We ran PBEsol on CdPbSeTe [R3m, No. 160] and found that its lowest optical phonon at the zone centre (negative if imaginary) is 60.71 cm⁻¹, its mean linear thermal expansion coefficient at 300 K is 19.45 10⁻⁶/K, its mean Grüneisen parameter at 300 K is 2.207, its heat capacity at constant pressure at 300 K is 102.12 J/(mol K) and its entropy at 298.15 K is 201.12 J/(mol K). We ran PBEsol on CaLaAsTe [R3m] and found that its lowest optical phonon at the zone centre (negative if imaginary) is 94.14 cm⁻¹, its mean linear thermal expansion coefficient at 300 K is 12.16 10⁻⁶/K, its mean Grüneisen parameter at 300 K is 1.411, its heat capacity at constant pressure at 300 K is 98.00 J/(mol K) and its entropy at 298.15 K is 158.72 J/(mol K). We ran PET-OMAD-S (machine-learned potential) on AlB2N3 [Imm2] and found that its lowest optical phonon at the zone centre (negative if imaginary) is 339.0 cm⁻¹, its mean linear thermal expansion coefficient at 300 K is 2.546 10⁻⁶/K, its mean Grüneisen parameter at 300 K is 0.830, its heat capacity at constant pressure at 300 K is 69.36 J/(mol K) and its entropy at 298.15 K is 38.028 J/(mol K). We ran r2SCAN on Ag2Se2Sr [P-3m1, No. 164] and found that its lowest optical phonon at the zone centre (negative if imaginary) is 50.37 cm⁻¹, its mean linear thermal expansion coefficient at 300 K is 20.31 10⁻⁶/K, its thermal expansion coefficient across the c axis at 300 K is 22.78 10⁻⁶/K, its thermal expansion coefficient along the c axis at 300 K is 15.37 10⁻⁶/K, its mean Grüneisen parameter at 300 K is 1.980 and its heat capacity at constant pressure at 300 K is 126.35 J/(mol K). When CaCu2S2Se2Si [Fmm2, No. 42] is calculated with PET-OMAD-S (machine-learned potential), the lowest optical phonon at the zone centre (negative if imaginary) is 46.98 cm⁻¹, the mean linear thermal expansion coefficient at 300 K is 11.12 10⁻⁶/K, the mean Grüneisen parameter at 300 K is 1.073, the heat capacity at constant pressure at 300 K is 183.36 J/(mol K) and the entropy at 298.15 K is 268.48 J/(mol K). We ran r2SCAN on AgMgPdZr [F-43m, No. 216] and found that its lowest optical phonon at the zone centre (negative if imaginary) is 79.19 cm⁻¹, its mean linear thermal expansion coefficient at 300 K is 12.68 10⁻⁶/K, its mean Grüneisen parameter at 300 K is 1.974, its heat capacity at constant pressure at 300 K is 99.40 J/(mol K) and its entropy at 298.15 K is 158.76 J/(mol K). We ran r2SCAN on Ti3Al (trititanium aluminide) [Pmmn, No. 59] and found that its lowest optical phonon at the zone centre (negative if imaginary) is 131.3 cm⁻¹, its mean linear thermal expansion coefficient at 300 K is 7.638 10⁻⁶/K, its mean Grüneisen parameter at 300 K is 1.220, its heat capacity at constant pressure at 300 K is 93.24 J/(mol K) and its entropy at 298.15 K is 103.80 J/(mol K). In the lab, Ti3Al (P63/mmc) shows a linear thermal expansion coefficient of 12 10⁻⁶/K (296 to 1273 K). When Sc2InYN4 [P2/m] is calculated with PET-OMAD-S (machine-learned potential), the lowest optical phonon at the zone centre (negative if imaginary) is 116.5 cm⁻¹, the mean linear thermal expansion coefficient at 300 K is 9.425 10⁻⁶/K, the mean Grüneisen parameter at 300 K is 1.882, the heat capacity at constant pressure at 300 K is 163.52 J/(mol K) and the entropy at 298.15 K is 156.96 J/(mol K). We ran PET-OMAD-S (machine-learned potential) on HgS2Zn [P3m1, No. 156] and found that its lowest optical phonon at the zone centre (negative if imaginary) is 40.01 cm⁻¹, its mean linear thermal expansion coefficient at 300 K is 4.298 10⁻⁶/K, its thermal expansion coefficient across the c axis at 300 K is 4.686 10⁻⁶/K, its thermal expansion coefficient along the c axis at 300 K is 3.523 10⁻⁶/K, its mean Grüneisen parameter at 300 K is 0.478 and its heat capacity at constant pressure at 300 K is 92.52 J/(mol K). We ran r2SCAN on InN3Sc2 [P-3m1, No. 164] and found that its lowest optical phonon at the zone centre (negative if imaginary) is 124.3 cm⁻¹, its mean linear thermal expansion coefficient at 300 K is 8.291 10⁻⁶/K, its thermal expansion coefficient across the c axis at 300 K is 8.088 10⁻⁶/K, its thermal expansion coefficient along the c axis at 300 K is 8.696 10⁻⁶/K, its mean Grüneisen parameter at 300 K is 1.848 and its heat capacity at constant pressure at 300 K is 119.22 J/(mol K). We ran r2SCAN on AsGa4P2Sb [P-4m2, No. 115] and found that its lowest optical phonon at the zone centre (negative if imaginary) is 53.33 cm⁻¹, its mean linear thermal expansion coefficient at 300 K is 6.094 10⁻⁶/K, its mean Grüneisen parameter at 300 K is 0.811, its heat capacity at constant pressure at 300 K is 182.56 J/(mol K) and its entropy at 298.15 K is 242.48 J/(mol K). When Ga2STe2 [Imm2, No. 44] is calculated with PET-OMAD-S (machine-learned potential), the lowest optical phonon at the zone centre (negative if imaginary) is 60.33 cm⁻¹, the mean linear thermal expansion coefficient at 300 K is 12.82 10⁻⁶/K, the mean Grüneisen parameter at 300 K is 0.605, the heat capacity at constant pressure at 300 K is 118.65 J/(mol K) and the entropy at 298.15 K is 196.05 J/(mol K). We ran PBEsol on In2LiPd [Fm-3m, No. 225] and found that its lowest optical phonon at the zone centre (negative if imaginary) is 124.1 cm⁻¹, its mean linear thermal expansion coefficient at 300 K is 19.38 10⁻⁶/K, its mean Grüneisen parameter at 300 K is 2.123, its heat capacity at constant pressure at 300 K is 97.84 J/(mol K) and its entropy at 298.15 K is 151.12 J/(mol K). When c-titanium(IV) sulfide (TiS2) is calculated with r2SCAN, the lowest optical phonon at the zone centre (negative if imaginary) is 38.41 cm⁻¹, the mean linear thermal expansion coefficient at 300 K is 16.01 10⁻⁶/K, the mean Grüneisen parameter at 300 K is 1.390, the heat capacity at constant pressure at 300 K is 67.98 J/(mol K) and the entropy at 298.15 K is 77.91 J/(mol K). As measured, TiS2 (C6, P-3m1) has a linear thermal expansion coefficient of 19.4 10⁻⁶/K (along c, 298 K, Ti1+xS2, x near 0). As measured, TiS2 (P-3m1) has a heat capacity of 67.9 J/(mol K) (298.15 K) and a standard entropy of 78.21 J/(mol K) (298.15 K, adiabatic calorimetry). When Ta2W [I4/mmm] is calculated with PBEsol, the lowest optical phonon at the zone centre (negative if imaginary) is 149.5 cm⁻¹, the mean linear thermal expansion coefficient at 300 K is 5.644 10⁻⁶/K, the mean Grüneisen parameter at 300 K is 1.685, the heat capacity at constant pressure at 300 K is 74.46 J/(mol K) and the entropy at 298.15 K is 109.89 J/(mol K). When OSr2Te [P4/nmm, No. 129] is calculated with PET-OMAD-S (machine-learned potential), the lowest optical phonon at the zone centre (negative if imaginary) is 49.01 cm⁻¹, the mean linear thermal expansion coefficient at 300 K is 15.62 10⁻⁶/K, the thermal expansion coefficient across the c axis at 300 K is 14.53 10⁻⁶/K, the thermal expansion coefficient along the c axis at 300 K is 17.82 10⁻⁶/K, the mean Grüneisen parameter at 300 K is 1.433 and the heat capacity at constant pressure at 300 K is 95.20 J/(mol K).